RbKHgO [Imm2]
functional: r2SCAN with spin–orbit coupling
hole-band spin splitting: 40 meV
valence-band spin-splitting constant: 0.60 eV Å
conduction-band spin splitting Δ_c: 84 meV

Sc₆Ru₆Ga₁₇ [Fm3̄m]
functional: r2SCAN meta-GGA
magnetic moment: 0.00 μB/atom

TaVMn2 [Fm-3m]
functional: r2SCAN meta-GGA
calculated electronic band gap: 0.00 eV

Ge5Si4C [Imm2]
functional: r2SCAN meta-GGA
a-axis lattice constant: 3.767 Å
unit-cell edge length b: 3.767 Å
c-axis lattice parameter: 26.85 Å
ρ_calc: 4.251 g/cm3
average nearest-neighbour interatomic distance: 2.289 Å
shortest center-to-vertex distance in the Ge coordination polyhedron: 2.354 Å

BeO [P42/mnm], +2.4% biaxial strain in the (001) plane
functional: r2SCAN+rVV10
energy relative to the unstrained structure: 10.30 meV atom⁻¹
average in-plane stress (σ_xx + σ_yy)/2 (tensile > 0): 9.912 GPa

Tl₂NiTiO₆ [C2/m]
functional: r2SCAN+U
valence-band separation E_v1 − E_v2 within the VBM spin channel: 0.28 eV

CaTiN₂ [R3̄m]
functional: DFT (PBEsol)
mean atomic volume: 11.3 Å3/atom
lab value: CaTiN2 (Pmmn): volume = 13.41 Å³/atom (293 K, diffraction)

Y3FeGe3 [C2/m]
functional: r2SCAN meta-GGA
K_0: 85 GPa

PdPaF₆ [P1̄]
functional: r2SCAN+rVV10
formation enthalpy: -3.17 eV per atom

amorphous Mo₇₁Ir₂₉ alloy
functional: r2SCAN meta-GGA
remark: a learned potential made the glass
volumetric mass density: 13.129 g/cm3
average number of nearest neighbors per atom: 12.497
average bond length d_avg: 2.837 Å
formation energy relative to the pure elements: 0.082 eV per atom

Ta₄IrC₂ [Cmcm]
functional: r2SCAN meta-GGA
DOS at the Fermi level (SOC included): 0.49 per eV per atom
cohesive energy per atom with spin-orbit coupling (SOC): 8.04 eV per atom

LiMgAsO₄ [Cmcm]
functional: r2SCAN meta-GGA
electron effective mass m_n* (density of states): 0.48 mₑ
300 K effective density of conduction-band states N_C: 8.3e+18 per cm³
energy separation between the two lowest conduction bands: 1.87 eV
effective mass of holes: 2.3 mₑ
m*_DOS,h: 4.8 mₑ
hole effective density of states (Nv) at 300 K: 2.6e+20 per cm³